[PBE0] AlVO4 in #119: calculated band gap = 2.35 eV
[DFT (r2SCAN)] Gd2RhPt in #225: largest atom-resolved magnetic moment = 7.07 μ_B, spontaneous magnetization = 1.98 T, modulus of the electron spin polarization P(EF) = 14 %, energy by which FM order is favored over the best competing order = 3 meV per magnetic atom
[DFT (r2SCAN)] V5IrSi2 in #47: largest atom-resolved magnetic moment = 0.43 μ_B, spontaneous magnetization = 0.00 T, modulus of the electron spin polarization P(EF) = 0.0 %, energy by which FM order is favored over the best competing order = -2 meV per magnetic atom
[PBEsol+DMFT at 600 K with a fixed double counting] CaCu5-type YCo5, double counting: fixed, kelvin: 600: minimum of the magnetic-ion character at the VBM and at the CBM (DMFT, 0 if gapless or if the gap is set by a wide band) = 0.0 %, DMFT lasting moment m averaged over the Co sites = 0.7 μ_B
[DFT (r2SCAN)] hcp Mg in #194: electronic DOS in a window of about ±0.2 eV centered on the Fermi energy = 0.388 states/eV per atom, free-carrier plasma energy averaged over all directions = 7.383 eV, in-plane Drude plasma frequency = 7.158 eV, ωp ∥ c = 7.814 eV, ρ × λ (directional average) = 10.49 10⁻¹⁶ Ω m², basal-plane ρλ = 11.02 10⁻¹⁶ Ω m²
[DFT (PBE)] BiAsO3 in P21/m: volume = 15.4 Å3/atom
[DFT (r2SCAN)] CaNiN in P-6m2: crystal density = 3.52 g/cc, atomisation energy per atom = 4.44 eV atom⁻¹
[PBE+D3(BJ)] 2H-NbS2, ultrathin sheet, layer count 2: energy of cleavage = 0.54 J/m2
[a learned potential, quasi-harmonic to first order, on a structure that the potential relaxed and DFT didn't] HoPd2Ge in Pnma: orientationally averaged coefficient of linear thermal expansion α at 300 K from a machine-learned interatomic potential = 12.1 10⁻⁶/K, average Grüneisen parameter at 300 K from a machine-learning potential = 2.12, thermal pressure coefficient αK_T at 300 K (MLIP) = 4.74 MPa/K, linear thermal expansion coefficient along the a axis at 300 K from a machine-learning potential = 19.8 10⁻⁶/K, coefficient of thermal expansion in the b direction at 300 K calculated with a machine learning interatomic potential = 6.9 10⁻⁶/K, thermal expansion coefficient along the c axis at 300 K from a machine-learned potential = 9.5 10⁻⁶/K
[hybrid DFT (HSE06)] B2TeO6 in #14: calculated band gap = 5.45 eV
[r2SCAN+U] Cs2MnO3 in #15: largest atom-resolved magnetic moment = 2.65 μ_B, spontaneous magnetization = 0.00 T, energy by which FM order is favored over the best competing order = -56.1 meV per magnetic atom
[DFT (PBE)] CaCO3 in #40: crystal density = 2.59 g/cc, energy above the convex hull of competing phases = 46 meV atom⁻¹, atomisation energy per atom = 6.06 eV atom⁻¹ [experimental value: CaCO3 (R-3c): cohesive energy 2850 kJ/mol (standard enthalpy of atomisation); CaCO3 (calcite, R-3c): density 2.71 g/cm³ (at STP)]
[DFT (r2SCAN)] TaVN in #156: ρ(300 K) = 18.2 μΩ cm
[PET-OMAD-S (machine-learned potential)] ordered SrTe0.25S0.75 in #221: formation energy per atom = -2.01 eV atom⁻¹
[DFT (r2SCAN)] Mg2SiS4 in I-4: crystal density = 2.18 g/cc, atomisation energy per atom = 4.08 eV atom⁻¹
[DFT (r2SCAN)] TlAg(CN)2 in #123 (remark: without LO-TO splitting): maximum zone-center phonon frequency (no LO-TO splitting) = 2186 cm⁻¹
[derived from perturbation theory for the dielectric response (r2SCAN)] RhIrI4Cl2 in #5: principal refractive index difference nz − ny (nx ≤ ny ≤ nz) = 0.277
[DFT (PBE)] SrCu4As2 in R-3m, (10-17) surface: γ_surf = 0.70 J/m2
[DFT (r2SCAN)] WSb2O6 in #14: volume = 14.1 Å3/atom [experimental value: WSb2O6 (P-1): volume 14.04 Å³/atom (295 K, diffraction)]
[PET-MAD-S 1.6 (machine-learned potential)] Ni3Sn2P2 in #166: bulk modulus K = 100 GPa
[r2SCAN+D3(BJ)] CaH2O2 in P-3m1, sheet, 2 layers: energy of cleavage = 0.53 J/m2
[hybrid DFT (HSE06)] NaHS in #11: calculated minimum direct band gap = 4.39 eV
[PW91] TiRhAl2 in P4/mmm: lowest ω_opt(Γ) (< 0 if imaginary) = 137.6 cm⁻¹
[DFT (r2SCAN)] SrCu2B2C in #139: calculated band gap = 0.00 eV
[DFT (r2SCAN)] Y6Ag4Hg3O14 in #176: crystal density = 6.33 g/cc, energy above the convex hull of competing phases = 33 meV atom⁻¹, atomisation energy per atom = 5.12 eV atom⁻¹
[WC] Pt2Ag2MgPb in #44: electronic DOS in a window of about ±0.4 eV centered on the Fermi energy = 0.380 states/eV per atom
[r2SCAN] zinc-doped GaAs with a dopant concentration of 10^16.4 cm⁻³, annealed at 400 °C after growth at 600 °C, an anion share of 0.2 and a hydrogen partial pressure of 10^−1 bar (remark: in holes, at the solubility limit): log₁₀ of the upper limit on doping in cm⁻³ = 19.85
[vdW-DF3-opt2] Li3Ag3H2 in #166: volume = 12.4 Å3/atom
[GW (G0W0 from PBEsol)] ordered Mg0.5Zn0.5Se in #166: calculated band gap = 1.20 eV
[r2SCAN with independent particles and HSE06's gap, where absorption reaches 1 per μm] K2ZrSe3 in #12: absorption onset (α = 1 μm⁻¹) = 2.34 eV
[r2SCAN+rVV10] Hg3Ge in R-3m: width of the spectral range with hyperbolic behavior = 0.00 eV, chroma = 2, perceptual lightness L* = 89, redness (a*) = 0.00, b* component in CIE L*a*b* color space = 2, lowest principal plasma energy = 5.61 eV
[r2SCAN+rVV10] α-PbO2-type SnO2 in #60: static dielectric constant ε0 = 11.6 [experimental value: SnO2 (P42/mnm): static permittivity 9 (ceramic)]